Experiment gives unstrained Tb2O3 (C2/m) a volume of 14.19 Å³/atom (diffraction).
Task: estimate the r²SCAN result for trigonal terbium(III) oxide (P-3m1) ((0001) in-plane biaxial strain of +2%).
Answer: volume 14.2 Å³ per atom

Task: estimate the r²SCAN+rVV10 result for TiN(100) with a MgAl<sub>2</sub>O<sub>4</sub>(100) overlayer (remark: an idealized interface; this method failed its lab check).
Answer: inverse interface capacitance with relaxed ions 0.6 m²/F and added equivalent oxide thickness with relaxed ions 0.2 Å

Q: What does HSE06 give for monoclinic Cs<sub>2</sub>VTeSe<sub>2</sub> (C2/m)?
A: The sizes of the largest moments within atomic spheres (V) is 0.81 μB.

Q: What does r²SCAN+rVV10 with HSE06 band edges give for a film of t-ZrO<sub>2</sub>(100) on Ca<sub>5</sub>P<sub>3</sub>O<sub>12</sub>F(11-20)?
A: The valence offset (film less substrate) is 0.0888 eV and the conduction offset (film less substrate) is -1.76 eV.